Hf3ZrMn2 (P4/mmm, no. 123) was studied in r2SCAN meta-GGA, where its permittivity at 633 nm (ε1) equals -5.3 and its permittivity at 633 nm (ε2) equals 19.
Y4MnSe7 (Cm) was studied in r2SCAN+rVV10, where its distance to the next valence band of its spin equals 0.17 eV.
Within DFT (PBEsol), CdTiN2 (P3m1) is found to have a volume of 11.9 Å³ per atom.
AgO (P2_1/c, no. 14) was studied in r2SCAN meta-GGA, where its rms displacement along one axis at 0 K (Ag) equals 0.042 Å and its rms displacement along one axis at 0 K (O) equals 0.059 Å.
Within r2SCAN+rVV10 with HSE06 band edges, cubic NaCl(110) on top of orthorhombic LaRhO3(100) is found to have a valence offset (film less substrate) of -3.90 eV and a conduction offset (film less substrate) of 0.635 eV.
Within r2SCAN+U, TmCrO4 (I4122) is found to have an effective density of valence states at 300 K of 5.1e+20 per cm³, a distance to the next valence band of its spin of 0.00 eV and a distance to the valence top of the other spin of 2.07 eV.
a-C-H-Si (32 at.% H and 22 at.% Si, balance C, 2.333 g/cc) was studied in r2SCAN+rVV10 (remark: a learned potential made the glass), where its harmonic heat capacity (500 K) equals 1.29 J/(g K) and its harmonic heat capacity (600 K) equals 1.43 J/(g K).
Experiment gives ScVO4 (I41/amd) an optical gap of 3.49 eV (77 K, lowest band of the luminescence excitation spectrum). Within HSE06 hybrid DFT, ScVO4 (Cmcm, no. 63) is found to have a calculated smallest direct gap of 4.610 eV.
CaVSi4O10 (P4/ncc, no. 130) was studied in r2SCAN+U, where its quadrupole coupling size (V) equals 17.4 MHz, its highest NQR line (V) equals 3.51 MHz, its field gradient Vzz (Si) equals -3.33 ×10²¹ V/m² and its field gradient's asymmetry (Si) equals 0.27.
A Zn atom occupying an Ag lattice site (Zn_Ag) in CaAg2S2 (P-3m1, no. 164) (1/18 substitution) was studied in r2SCAN meta-GGA, where its lattice constant a equals 4.168 Å, its lattice constant c equals 6.904 Å, its mean distance from the doped site to its 7 nearest neighbours equals 2.709 Å and its change in volume per atom equals 0.261 %.
When CdO (fcc, Fm-3m) is measured, the formation enthalpy is -258.2 kJ/mol (298 K). Within r2SCAN meta-GGA, CdO (P6_3mc, no. 186) is found to have a formation energy of -1.17 eV per atom.
Within DFT (PBEsol), Ba3Al2In4 (C2/m, no. 12) is found to have a formation energy of -0.39 eV per atom.
Zn6Se5S (P31m, no. 157) was studied in DFT (PBEsol), where its mean electronic relative permittivity equals 7.026, its long-wavelength refractive index (mean over directions) equals 2.651 and its birefringence (extraordinary less ordinary index) equals 0.025.
CrB-type CaSi was studied in r2SCAN meta-GGA, where its magnetic moment equals 0.00 μB per atom.
perovskite EuPdH3 was studied in r2SCAN meta-GGA, where its unscreened plasma energy of free electrons equals 4.79 eV, its lowest plasmon equals 11.94 eV, its plasmonic quality −ε1/ε2 at 633 nm equals 0.35, its sunlight absorbed by an opaque piece equals 44 %, its daylight through a 10 nm film equals 67 % and its mean interband ε2 from 800 to 2500 nm equals 17.
Within DFT (PBEsol), BaPdGe2 (R-3m, no. 166) is found to have a phonon-limited resistivity at 300 K of 30.2 μΩ cm.